* calcium aluminum silicon nitride (#9): DFT-LDA volume 11 Å³ per atom
* Nb4ScC4N (#156): r2SCAN meta-GGA volume 11 Å³ per atom
* PaCr2SrO8 (#119): r2SCAN+U volume 14 Å³ per atom
* ordered Ni3Ga0.2Al0.8 (#123): r2SCAN meta-GGA volume 11 Å³ per atom
* CuAl2O4 (Fd-3m): optB86b-vdW volume 10 Å³ per atom [observed: volume = 9.33 Å³/atom (diffraction)]
* dilithium diselenide (#194): r2SCAN meta-GGA volume 20 Å³ per atom
* SrCuZnP2O8 (#2): r2SCAN+U volume 12 Å³ per atom
* HfZnO3 (#161): DFT (PBEsol) volume 11 Å³ per atom
* ordered chalcopyrite zinc tin diphosphide, +2% isotropic strain within the (001) plane: DFT (PBEsol) volume 23 Å³ per atom
* Ni5Pt6 (P1): r2SCAN meta-GGA volume 14 Å³ per atom
* GaZn2LiO4 (#121): DFT (PBEsol) volume 11 Å³ per atom
* Ba4SiGe7 (R3): HSE06 hybrid DFT volume 27 Å³ per atom
* AuTeCl (#14): r2SCAN+rVV10 volume 27 Å³ per atom
* In2Au4Y3 (#38): r2SCAN meta-GGA volume 22 Å³ per atom
* AgNiMg2 (#225): r2SCAN meta-GGA volume 16 Å³ per atom
* ZrAg3RbS4 (#215): r2SCAN+rVV10 volume 28 Å³ per atom
* Fe5B6 (#65): r2SCAN meta-GGA volume 8 Å³ per atom
* TiCuGd2O6 (#14): r2SCAN+U volume 12 Å³ per atom
* Sn2Cu2Ca (#12): r2SCAN meta-GGA volume 21 Å³ per atom
* MgZnO2 (P-3m1), at 20 GPa: vdW-DF-cx volume 9 Å³ per atom
* Cd3Pd4 (#148): DFT (PBEsol) volume 16 Å³ per atom
* Ga2In6Ag (#12): r2SCAN meta-GGA volume 24 Å³ per atom
* AlLi3Rb2O4 (#72): r2SCAN meta-GGA volume 13 Å³ per atom
* germanium monophosphide (#164): optB86b-vdW (remark: doubtful: it relaxed to a cell whose proportions differ from the given one's by over 8%) volume 20 Å³ per atom [observed: GeP (C2/m): volume = 20.75 Å³/atom (90 K, diffraction)]